First-principles data

orthorhombic germanium(II) sulfide(100) slab by band alignment in G0W0 (on r2SCAN's bands) => surface IP (G0W0) 5.58 eV, surface electron affinity from one-shot GW 3.72 eV, conduction-band margin for H₂ generation at pH 7 from one-shot GW 0.30 eV, depth of the G₀W₀ valence band maximum below the water oxidation level at pH 7 0.33 eV, G₀W₀ minimum band-edge margin for overall water splitting at neutral pH on the lowest-energy surface 0.30 eV [expt.: GeS (Pnma): surface electron affinity 4.11 eV (photoemission ionisation energy minus band gap); GeS (orthorhombic (GeS-type, Pnma)): surface ionisation energy 5.7 eV (photoemission)]